Within r2SCAN+rVV10, cupric triflate (CuC$_{2}$S$_{2}$O$_{6}$F$_{6}$) (#2) is found to have a net magnetic moment of 0.00 μB/atom. Within DFT-HSE06, CaReF$_{6}$ (#166) is found to have a net magnetic moment of 0.38 μB/atom. Cr$_{2}$ZrTe$_{4}$ (#164) was studied in r2SCAN+rVV10, where its net magnetic moment equals 0.90 μB/atom. plutonium(IV) selenite (Pu(SeO$_{3}$)$_{2}$) (#14) was studied in r2SCAN+U, where its net magnetic moment equals 0.44 μB/atom. Eu$_{2}$Be$_{2}$GeO$_{7}$ (#113) was studied in DFT-r2SCAN, where its net magnetic moment equals 0.00 μB/atom. V4Ni5 (I4/mmm) was studied in DFT-r2SCAN, where its net magnetic moment equals 0.00 μB/atom. Na$_{2}$CuCdF$_{6}$ (#14) was studied in r2SCAN+U, where its net magnetic moment equals 0.00 μB/atom. LiHfGe (#129) was studied in DFT-r2SCAN, where its net magnetic moment equals 0.00 μB/atom. Within r2SCAN+rVV10, BaIn (#63) is found to have a net magnetic moment of 0.00 μB/atom. Lu$_{3}$O$_{4}$ (#227) was studied in DFT-r2SCAN, where its net magnetic moment equals 0.00 μB/atom. CsYMnCl$_{6}$ (#149) was studied in DFT-PBEsol, where its net magnetic moment equals 0.56 μB/atom. LiGeBO$_{4}$ (#82) was studied in DFT-r2SCAN, where its net magnetic moment equals 0.00 μB/atom. LiCa7V8O16 (C2/m) was studied in DFT-r2SCAN, where its net magnetic moment equals 0.00 μB/atom. Within SCAN+rVV10, CoNi$_{2}$Ga (#123) is found to have a net magnetic moment of 0.53 μB/atom. CaCePd2P2 (P-3m1) was studied in DFT-r2SCAN, where its net magnetic moment equals 0.00 μB/atom. VH4O2BrCl (Cm) was studied in LDA+U (remark: not the ground state), where its net magnetic moment equals 0.33 μB/atom. gamma-trititanium pentaoxide was studied in DFT-r2SCAN, where its net magnetic moment equals 0.25 μB/atom. Rb4NiO4 (C2/m) was studied in DFT-r2SCAN, where its net magnetic moment equals 0.22 μB/atom. Within r2SCAN+rVV10, Ce3IrI3 (I4132) is found to have a net magnetic moment of 0.21 μB/atom. Within DFT-r2SCAN, LiMg2ZnInO5 (P1) is found to have a net magnetic moment of 0.00 μB/atom. La$_{4}$PdGe$_{3}$ (#25) was studied in DFT-r2SCAN, where its net magnetic moment equals 0.10 μB/atom. Within PBEsol+SOC, BaMnSO (#11) is found to have a net magnetic moment of 0.00 μB/atom. KMoO$_{2}$(PO$_{4}$) (#70) was studied in r2SCAN+rVV10, where its net magnetic moment equals 0.00 μB/atom. Within r2SCAN+rVV10, CrSe$_{3}$ (#11) is found to have a net magnetic moment of 0.00 μB/atom. Within DFT-PBEsol, FeCoPtNi (P2/m) (+2% biaxial strain in the (100) plane, other dimensions held) is found to have a net magnetic moment of 1.38 μB/atom. Experimentally, unstrained FeCoPtNi (alloy, Fm-3m) has a saturation moment per atom of 1.452 μB (50 K, isothermal magnetization). In$_{11}$Mo$_{12}$SbO$_{48}$ (#12) was studied in r2SCAN+U (remark: the magnetic order is undecided), where its net magnetic moment equals 0.03 μB/atom. C$_{9}$H$_{11}$CuNO$_{3}$ (#2) was studied in r2SCAN+rVV10, where its net magnetic moment equals 0.00 μB/atom. GdMnB$_{4}$ (#55) was studied in DFT-r2SCAN (remark: the magnetic order is undecided), where its net magnetic moment equals 0.85 μB/atom. Within DFT-r2SCAN, HfNbV (Imma) is found to have a net magnetic moment of 0.00 μB/atom. Within r2SCAN+rVV10, the (10$\bar{1}$0) surface plane of Co$_{3}$AuSn$_{2}$ (#164) (11.2 Å film) is found to have a net magnetic moment of 0.73 μB/atom. Within DFT-r2SCAN, C40 titanium disilicide (#180) is found to have a net magnetic moment of 0.00 μB/atom. Within DFT-r2SCAN, Ti$_{4}$V$_{2}$Mo$_{5}$ (#2) is found to have a net magnetic moment of 0.00 μB/atom.